Calculated properties

Compound & Symmetry & System & experiment & Theory & Remark & V/N [Å3/atom] \\
\hline
In4Ir2Sc3 & P-6 & - & - & r²SCAN & - & 20.1 \\
TiSiTaC3 & Imm2 & - & - & SevenNet-l3i5 (machine-learned potential) & - & 10.2 \\
lithium iodide & P63/mmc & - & LiI (Fm-3m): volume = 27.00 Å³/atom (diffraction) & LDA & - & 29.1 \\
Cu2ZnMnAs2O8 & C2/m & - & - & r²SCAN & - & 11.3 \\
SnBa & Cmcm & - & volume = 38.53 Å³/atom (diffraction) & mBEEF & - & 39.9 \\
Fe5Nd3O12 & Ia-3d & - & volume = 12.60 Å³/atom (293 K, diffraction) & r2SCAN+U & - & 12.6 \\
barium cobalt vanadate & R-3 & - & BaCo2V2O8 (I41/acd): volume = 12.55 Å³/atom (298 K, diffraction) & r2SCAN+U & - & 12.9 \\
KRbCs4As2 & P-6m2 & - & - & HSE06 & - & 46.0 \\
Sc5Ga3 & P63/mcm & - & - & PET-OMat (a learned potential that was trained on PBE), at its own relaxed structure and not DFT's & - & 21.1 \\
AgNiLa2Ge4 & Amm2 & - & - & PBEsol & - & 20.1 \\
BaCu4VO17P4 & P4212 & - & volume = 12.12 Å³/atom (diffraction) & r2SCAN+U & - & 12.2 \\
ZnTeMoO6 & P21212 & - & volume = 13.16 Å³/atom (293 K, diffraction) & PET-MAD-S 1.6+D3(BJ) (machine-learned potential) & - & 12.9 \\
Ga4NP2As & P3m1 & P = 7.5 GPa & - & MS1 & - & 17.4 \\
CdAg2SiTeS3 & Cm & - & - & HSE06 & - & 24.5 \\
AlCo2Fe2 & R-3m & - & - & r²SCAN & - & 11.6 \\
SnHfO4 & Cmmm & P = 5 GPa & - & PET-MAD-S 1.6+D3(BJ) (machine-learned potential) & - & 12.0 \\
Rb4K3AgF8 & R-3m & - & - & r²SCAN & - & 19.8 \\
PaHgCuTe3 & P21/m & - & - & r2SCAN+rVV10 & - & 32.2 \\
Ge2Sn3S4Se6 & P3m1 & - & - & rev-vdW-DF2 & doubtful: it relaxed to a cell whose proportions differ from the given one's by over 8% & 23.9 \\
W4TaZrNb2Si4 & Amm2 & - & - & HSE06 & - & 15.4 \\
SnZn2Pd4Ti & P4/mmm & - & - & r²SCAN & - & 15.3 \\
Ni5Zr & Cmmm & +0.8% strain applied along the [010] axis & - & HSE06 & - & 12.0 \\
Cd2GeSiP4 & I-4 & - & - & r²SCAN & - & 21.8 \\
gallium monochloride & C2/m & - & - & HSE06+D3 & - & 28.7 \\
Cd3SiS2F6 & P-3m1 & - & - & r2SCAN+D3(BJ) & - & 16.2 \\
CdCaBr2 & R-3m & - & - & PET-OMAD-S (machine-learned potential) & - & 37.6 \\
Pb2CdS3 & Immm & - & - & PET-MAD-S 1.6 (machine-learned potential) & - & 24.5 \\
BaMgIn & Imm2 & - & - & r²SCAN & - & 33.8 \\
WLa2O6 & P212121 & - & WLa2O6 (Pmn21): volume = 15.04 Å³/atom (298 K, diffraction) & r2SCAN+U & - & 15.4 \\
MgLa2CaO & P4/mmm & - & - & r2SCAN+rVV10 & - & 25.8 \\
VZrSe2Te2 & P3m1 & - & - & vdW-DF2 & - & 29.4 \\
ordered HgS0.8Te0.2 & I-4m2 & - & - & r²SCAN & - & 27.8 \\